r2SCAN meta-GGA run on CoTi6N3 (space group P21/m) finished: atomic volume = 12.0 Å³/atom
r2SCAN meta-GGA run on Fe2Ca3Ge4 (space group C2/m, #12) finished: atomic volume = 20.6 Å³/atom
HSE06 hybrid DFT run on FeMnNbZr (space group F-43m, #216) finished: atomic volume = 14.8 Å³/atom
r²SCAN+rVV10 run on ThAg2K2Te4 (space group C2/m, #12) finished: atomic volume = 32.3 Å³/atom
r2SCAN meta-GGA run on ZnHf2N (space group Cmcm, #63) finished: atomic volume = 15.0 Å³/atom
r2SCAN meta-GGA run on PtMnLi3O6 (space group C2, #5) finished: atomic volume = 9.6 Å³/atom
HSE06 hybrid DFT run on orthorhombic molybdenum digermanide finished: atomic volume = 15.5 Å³/atom; vs experiment: volume = 15.65 Å³/atom (diffraction)
r2SCAN meta-GGA run on Zn3CuMg2 (space group P63/mmc, #194) finished: atomic volume = 15.4 Å³/atom
HSE06+D3 run on ZnPS3 (space group R-3) finished: atomic volume = 20.1 Å³/atom
r²SCAN+U run on GdV0.5Fe0.5O3 (space group Pnma, #62), configurationally random alloy finished: atomic volume = 11.5 Å³/atom
r2SCAN meta-GGA run on SrCuScSe3 (space group Pnma) finished: atomic volume = 23.3 Å³/atom
GGA-PBEsol run on NiCoTe2O2 (space group P4mm, #99) finished: atomic volume = 17.3 Å³/atom
r2SCAN meta-GGA run on Ga2Tb4O9 (space group P21/c, #14) finished: atomic volume = 14.1 Å³/atom
r2SCAN meta-GGA run on GaPt5As (space group P4/mmm, #123) finished: atomic volume = 15.7 Å³/atom
r2SCAN meta-GGA run on Co2LaAs2 (space group I4/mmm, #139) finished: atomic volume = 17.3 Å³/atom; vs experiment: volume = 17.21 Å³/atom (298 K, diffraction)
SevenNet-0 (machine-learned potential) run on Fe5Mn4Si3 (space group Imm2, #44) finished: atomic volume = 11.1 Å³/atom
r2SCAN meta-GGA run on Na2TaBiO6 (space group R3), at 8 GPa finished: atomic volume = 11.8 Å³/atom
r2SCAN meta-GGA run on NaSbF6 (sodium hexafluoroantimonate(V)) (space group Fm-3m, #225) finished: atomic volume = 18.0 Å³/atom; vs experiment: volume = 17.13 Å³/atom (diffraction)
HSEsol run on AuKH3 (space group I4/mmm, #139) finished: atomic volume = 14.0 Å³/atom
DFT-LDA run on YIn3Sc2Sb6 (space group P3m1, #156) finished: atomic volume = 26.4 Å³/atom
r2SCAN meta-GGA run on MnP-type molybdenum monoarsenide finished: atomic volume = 16.3 Å³/atom
HSE06 hybrid DFT run on SnCd3Cu9Sb3Se13 (space group R3, #146) finished: atomic volume = 23.9 Å³/atom
PET-OMat-S+D3(BJ) (machine-learned potential) run on zinc-blende BeSe (space group F-43m), -2% biaxial strain in the (111) plane finished: atomic volume = 16.1 Å³/atom
r²SCAN+D3(BJ)-ATM run on C4H9NO2Se (space group P-1, #2) finished: atomic volume = 8.9 Å³/atom